Computed values

SevenNet-0 (machine-learned potential) run on strontium fluorosilicate (SrSiF₆) in R3̄ finished: cell volume per atom = 16.1 Å3/atom
HSE06+D3 run on calcium polonide (CaPo) in Fm3̄m finished: cell volume per atom = 32.8 Å3/atom
HISS run on Sn₃Ge₄C in P3m1, external pressure of 6 GPa finished: cell volume per atom = 21.9 Å3/atom
rVV10 run on ordered In₂S₀.₅Se₁.₅Te in R3m finished: cell volume per atom = 27.8 Å3/atom
HSE06 hybrid DFT run on Mo₃Rh in Pm3̄n finished: cell volume per atom = 14.9 Å3/atom
r2SCAN meta-GGA run on HoTl₃ in Pm3̄m finished: cell volume per atom = 26.1 Å3/atom; vs experiment: volume = 25.40 Å³/atom (diffraction)
r2SCAN meta-GGA run on Ti6Ga2P in P-62m finished: cell volume per atom = 15.9 Å3/atom
HSE06 hybrid DFT run on ordered LaNiSn₀.₅Si₀.₅As in P4mm finished: cell volume per atom = 21.5 Å3/atom
r2SCAN+rVV10 run on Pt3AuBi8 in R-3 finished: cell volume per atom = 26.1 Å3/atom
r2SCAN meta-GGA run on LiAgZrF6 in P-31c finished: cell volume per atom = 14.2 Å3/atom
r2SCAN meta-GGA run on IrPdAl₄ in C2/m finished: cell volume per atom = 14.3 Å3/atom
r2SCAN+rVV10 run on MnB₁₂H₁₂ in C2/m finished: cell volume per atom = 8.5 Å3/atom
r2SCAN meta-GGA run on La₃YSn₂ in Ibam finished: cell volume per atom = 33.5 Å3/atom
rVV10 run on PoCl in C2/m finished: cell volume per atom = 31.2 Å3/atom
r2SCAN meta-GGA run on Ni₂Pd₁₁Sb₂ in C2/m finished: cell volume per atom = 15.1 Å3/atom
GGA-PBEsol run on In₂GeS in Pmn2₁ finished: cell volume per atom = 27.5 Å3/atom
vdW-DF2 run on orthorhombic gadolinium orthoferrite finished: cell volume per atom = 12.5 Å3/atom; vs experiment: volume = 11.50 Å³/atom (diffraction)
r2SCAN meta-GGA run on Ag2ZnAlTe4 in Aem2 finished: cell volume per atom = 30.3 Å3/atom
GFN1-xTB (tight binding) run on Sn₃Ge₇Si₂ in Cm, biaxially strained by +1% in the (010) plane finished: cell volume per atom = 25.9 Å3/atom
r2SCAN meta-GGA run on CuNiO2 in I4122, +2% biaxial strain in the (100) plane finished: cell volume per atom = 10.3 Å3/atom
r2SCAN meta-GGA run on Sc₄IrTe in Pnma finished: cell volume per atom = 21.8 Å3/atom
r2SCAN meta-GGA run on ZnSc₂Se₄ spinel finished: cell volume per atom = 23.8 Å3/atom
r2SCAN meta-GGA run on SrP7 in P21/c finished: cell volume per atom = 22.1 Å3/atom
r2SCAN+rVV10 run on ScGe₃As₅ in C2/m finished: cell volume per atom = 23.2 Å3/atom